Computed values

Formula & Symmetry & Case & Method & Remark & Result & observed \\
\hline
orthorhombic Ta-Al compound Ta$_2$Al$_3$ & Cmcm & at a pressure of 10 GPa & EAM (force field) & doubtful: it relaxed to a cell whose proportions differ from the given one's by over 8% & atomic volume 16.6 Å³/atom & - \\
monoclinic Cs$_2$GaScO$_4$ (cesium gallium scandium oxide) & P2/m & - & r2SCAN & - & average Cs-site bond length (6 nearest neighbors) 2.982 Å & - \\
YReB2 & Pnma & temperature: 300 & Boltzmann equation in PET-MAD, on a structure that the potential relaxed and DFT didn't & without scattering by electrons; metallic, and in good metals electrons carry most of the heat; the lattice part leaves out scattering by electrons, so may be too high & average κ$_L$ at 300 K (MLIP, BTE) 21.08 W/(m K); κ$_L$ along the highest-κ$_L$ direction (BTE, MLIP, 300 K) 22.14 W/(m K); lowest principal lattice thermal conductivity (LTC) at 300 K from a phonon BTE calculation with a machine learning potential (MLP) 19.36 W/(m K); anisotropy factor κ$_{lat}$(max)/κ$_{lat}$(min) at T = 300 K from the BTE with MLIP force constants 1.14; average isotopically pure lattice thermal conductivity at 300 K (BTE, machine-learning potential) 21.33 W/(m K); BTE-calculated a-axis lattice thermal conductivity κ$_L$ at T = 300 K using a machine learning potential (MLP) 19.36 W/(m K) & - \\
BaAlH4I & C2/m & - & r²SCAN shifted to the HSE06 gap & - & direct optical absorption onset E$_{onset}$ at 1 μm⁻¹ 4.73 eV; calculated optical absorption onset relative to E$_g$ 0.68 eV; direct optical absorption onset E$_{onset}$ at 10 μm⁻¹ 5.08 eV; α$_{dir}$(589 nm) 0.00 per μm; η$_{max}$ of an ideal 0.5 μm thick solar cell (direct transitions only) 0.0 % & - \\
rhombohedral BaTiO$_3$(11$\bar{2}$0) covered by Ga$_2$Se$_3$(010) & - & - & r²SCAN+rVV10 & - & work of separation (WoS) 1.00 J m⁻²; shortest distance across the interface 1.88 Å; interfacial dipole shift 1.41 eV & - \\
NdP & Fm-3m & - & PBEsol & doubtful & maximum local spin moment 2.998 Bohr magnetons & ordered moment = 1.83 μB (for Nd, by neutron diffraction, on a powder) \\
triclinic H$_4$O$_6$P$_2$Sr & P$\bar{1}$ & electrons & HSE06 + SOC & - & thermopower S with 1e+18 carriers/cm³ at 900 K -798 μV/K; thermopower S with 1e+19 carriers/cm³ at 900 K -600 μV/K; thermopower S with 1e+20 carriers/cm³ at 900 K -402 μV/K; thermopower S with 1e+21 carriers/cm³ at 900 K -204 μV/K & - \\
tetragonal Rh-Ti-Sn compound Rh$_2$TiSn & I4/mmm & - & r²SCAN+D4 & - & enthalpy of formation -0.80 eV per atom & - \\
Na2AgPbCl8 & P-1 & - & HSE06 & - & max abs(m) in Ag atomic spheres 0.42 Bohr magnetons; max abs(m) in Cl atomic spheres 0.12 Bohr magnetons & - \\
L10 IrNb & - & +1.6% equibiaxial strain in (110), other strain components zero & HSE06 & - & mean density of states in a window of roughly ±0.2 eV centred on E$_F$ 0.696 states/eV per atom; Fermi velocity averaged over the Fermi surface 7.114 10⁵ m/s; E(ε) − E(0) 15.94 meV per atom; mean biaxial stress (tension positive) 9.709 GPa & - \\
tetragonal Ca-Li-Zn compound CaLi$_2$Zn$_2$ & I4/mmm & - & PBEsol & - & enthalpy of formation -0.06 eV per atom & - \\
LuRu2Si2 & I4/mmm & - & r2SCAN & - & density of states at the Fermi energy 0.43 per eV per atom & - \\